Compound	Space group	System	Method	Remark	Result	measured
cubic V3Fe2N	P4132, no. 213	-	r²SCAN	-	magnetisation μ0M 0.83 T; spin polarization ratio at the Fermi level 18 %	-
orthorhombic Gd2IrO6	P212121, no. 19	-	r²SCAN	-	C11 224 GPa; C12 109 GPa; C13 110 GPa; C22 220 GPa; C23 88.5 GPa; C33 201 GPa	-
Nd7AsBr12	R-3	-	r2SCAN+rVV10	-	number of electrons in occupied 4p states per Br atom 5.3; normalized first moment of the occupied Br 4p projected density of states about EF -5.10 eV	-
tetragonal WCo2Ni(100) slab	I4/mmm, no. 139	9.0 Å film	DFT-LDA	-	work function 5.12 eV	-
CdIn2TiO6	R3	-	r²SCAN	-	formation energy per atom -2.15 eV/atom	-
orthorhombic SrHBr3	Pna21, no. 33	-	r2SCAN+rVV10	-	conduction-band effective mass 0.37 m_0	-
ZnTiN2	I-42d	+1.12% shear strain between [001] and [100]	GGA-PBEsol	-	lowest zone-centre optic mode frequency (negative when imaginary) 151.8 cm-1; mean electronic dielectric constant ε∞ 8.204; orientationally averaged refractive index in the long-wavelength limit 2.864	-
LiAcBe2H8	P-3	-	r²SCAN	-	incompressibility 23 GPa	-
R-3 MgTiO3(01-12) on a Pnma NaMgF3(010) substrate	-	-	r2SCAN+rVV10 with HSE06 band edges	-	Ev(MgTiO3) - Ev(NaMgF3) 2.03 eV; Ec(MgTiO3) - Ec(NaMgF3) -2.32 eV	-
tetragonal AgSnBi	P4/nmm, no. 129	-	HSE12+SOC	-	average DOS within approximately ±0.4 eV of the Fermi level 0.433 states/eV per atom	-
monoclinic NaMnI4	C2/m, no. 12	-	r2SCAN+U+rVV10	-	abs(CQ) for Mn 11.0 MHz; highest Mn NQR frequency 3.22 MHz	-
orthorhombic La3Zn9Ga2	Immm, no. 71	-	r²SCAN	-	formation energy per atom -0.38 eV/atom	-
orthorhombic K2LiPuCl5	Cmc21, no. 36	-	r2SCAN+U	-	number of electrons in occupied 3p states per K atom 5.9; mean energy of the filled potassium 3p states measured from the valence band edge -15.78 eV; number of electrons in occupied 6d states per Pu atom 1.0; mean energy of the filled plutonium 6d states measured from the valence band edge -6.12 eV; number of electrons in occupied 5f states per Pu atom 6.0; mean energy of the filled plutonium 5f states measured from the valence band edge -0.51 eV	-
Ta3Nb	Cmcm	+1.12% shear strain between [001] and [100]	WC	-	average DOS within approximately ±0.2 eV of the Fermi level 1.346 states/eV per atom	-
trigonal KMgIrCl6	P312, no. 149	-	r²SCAN	doubtful	conduction-band effective mass 3.88 m_0	-
trigonal CsYGeI6	P312, no. 149	-	r2SCAN+rVV10	-	number of electrons in occupied 5p states per I atom 5.3; mean energy of the filled iodine 5p states measured from the valence band edge -1.48 eV	-
SrZn2SnGe	I4mm	-	r²SCAN	-	ρ × λ (worst axis) 40.7 ×10⁻¹⁶ Ω m²	-
1T-CrTe2	P-3m1	-	r2SCAN+D4	the magnetic order is undecided	total magnetic moment per atom 0.85 Bohr magnetons per atom	saturation moment per atom = 0.5667 μB
triclinic NaSrP3O9·3H2O	P-1, no. 2	-	r2SCAN0	-	calculated lowest direct bandgap 8.50 eV; crystallographic density Dx 2.64 g/cc; energy relative to the most stable decomposition products 37 meV atom⁻¹	-
monoclinic Fe3Pt	P2/m, no. 10	-	BEEF-vdW	-	formation energy per atom -0.07 eV/atom	-
amorphous Sn47Ga45Zn8 oxide	-	-	r2SCAN+rVV10	a learned potential made the glass	mass density ρm 6.06 g/cc	-
orthorhombic Y3BiTe2	Immm, no. 71	-	r2SCAN+rVV10	-	average partial charge on yttrium by Bader partitioning 1.66 e; average partial charge on bismuth by Bader partitioning -1.81 e; average partial charge on tellurium by Bader partitioning -1.58 e	-
SrBrCl	F-43m	-	GGA-PBEsol	-	mean atomic volume 30.1 Å³/atom	-
chalcopyrite cadmium tin diphosphide	-	-	HISS	-	calculated electronic band gap at the HISS level 1.58 eV; calculated HISS minimum direct gap minus fundamental gap 0.00 eV	band gap = 1.17 eV (chalcopyrite, direct, lowest interband transition A)